compound  symmetry  theory  spin magnetisation [T]  measured
monoclinic intermetallic NiIr3  C2/m, no. 12  r2SCAN+SOC  0.22  -
monoclinic iron cobalt phosphide (Fe3CoP4)  Pm, no. 6  r2SCAN+SOC  0.08  -
MnNi5  P-62m  r2SCAN+SOC  1.22  -
tetragonal intermetallic CrNiPd2  P4/mmm, no. 123  r2SCAN+SOC  0.15  -
MnNi6Al  P4/mmm  r2SCAN+SOC  0.85  MnNi6Al (alloy, Pm-3m): saturation moment per atom = 0.4662 μB (vibrating sample magnetometer down to 4.2 K)
tetragonal manganese nickel antimonide (MnNi15Sb4)  P4/mmm, no. 123  r2SCAN+SOC  0.32  -
FeNi3Pd  P-1  r2SCAN+SOC  1.09  -
monoclinic intermetallic CoNi3Zn  P21/m, no. 11  r2SCAN+SOC  0.72  -
Cu2FeCrO4  P-3m1  r2SCAN+SOC  0.26  -
Cr3NbS8  R-3m  r2SCAN+SOC  0.37  -
V(C4O4)(OH)·3H2O  P-1  r2SCAN+SOC  0.12  -
orthorhombic intermetallic V13Fe3  Amm2, no. 38  r2SCAN+SOC  0.05  -